BiNbSb2Te6 (space group P-1); r2SCAN+rVV10; formation energy -0.25 eV/atom
CeRuSiH (space group P4/nmm); DFT (r2SCAN); formation energy -0.83 eV/atom
Fe5Ga (space group P-3m1); PET-OMat-S (machine-learned potential); formation energy -0.07 eV/atom
Ge5S2Se2Te (space group R3m); DFT-PBEsol; formation energy -0.22 eV/atom
TmMo6Se8 Chevrel phase; DFT (r2SCAN); formation energy -0.82 eV/atom
Ca3Mg2RuO3 (space group P4/mmm); r2SCAN+rVV10; formation energy -2.12 eV/atom
Rb3NdDy2S6 (space group C2/m); r2SCAN+rVV10; formation energy -2.16 eV/atom
Ba2RhNi2 (space group R-3m); DFT (r2SCAN); formation energy -0.13 eV/atom
C10H12F6O6 (space group P21); r2SCAN+rVV10; formation energy -0.85 eV/atom
C8H10CuN8O6 (space group P-1); r2SCAN+rVV10; formation energy -0.20 eV/atom
Li3AgBr4 (space group Pmn21); r2SCAN+rVV10; formation energy -1.38 eV/atom
W3Ir (space group P63/mmc); DFT (r2SCAN); formation energy 0.17 eV/atom
BaCa2Ag2 (space group I4/mmm); DFT (r2SCAN); formation energy -0.19 eV/atom
MgCd2HgSe4 (space group P3m1); PET-MAD-S 1.6+D3(BJ) (machine-learned potential); formation energy -0.80 eV/atom
LiTaRuGe (space group F-43m); rMS-RPBEl; formation energy -0.42 eV/atom
Cu5AgAu2 (space group Pbam); DFT (r2SCAN); formation energy -0.01 eV/atom
Li4Mo3O8 (space group C2); r2SCAN+U; formation energy -2.08 eV/atom
C7H14O2Cl2 (space group P1); r2SCAN+rVV10; formation energy -0.36 eV/atom
Sc5HfCu6 (space group Cmmm); DFT (r2SCAN); formation energy -0.24 eV/atom
LiRhGa5 (space group P4/mmm); DFT (r2SCAN); formation energy -0.36 eV/atom
pyrite-type OsSe2; optB86b-vdW; formation energy -0.19 eV/atom; vs measured: formation enthalpy = -136 kJ/mol, or -0.4698 eV/atom (powder, 298 K, torsion effusion decomposition pressures)
IrCu2Zn6 (space group P-3m1); DFT (r2SCAN); formation energy -0.10 eV/atom
Sr4Bi2S (space group I4/mmm); hybrid DFT (HSE06); formation energy -1.35 eV/atom
CuSnCl3 (space group R-3c); rev-vdW-DF2; formation energy -0.89 eV/atom
Fe2GeO5 (space group P-1); DFT (r2SCAN); formation energy -1.68 eV/atom
ScGe2 (space group Cmcm); r2SCAN+rVV10; formation energy -0.61 eV/atom
BaNi (space group Cmcm); DFT (r2SCAN); formation energy 0.08 eV/atom
La2RhCuGe2 (space group P-6m2); DFT (r2SCAN); formation energy -0.83 eV/atom
CsNa2Cd2F7 (space group I4/mmm); DFT (r2SCAN); formation energy -2.72 eV/atom
CClN (space group R3m); r2SCAN+D3(BJ)+SOC; formation energy 0.29 eV/atom
ScBrI2 (space group C2/m); rVV10; formation energy -1.69 eV/atom
HgIn2TeSe3 (space group Cm); r2SCAN+D3(BJ); formation energy -0.52 eV/atom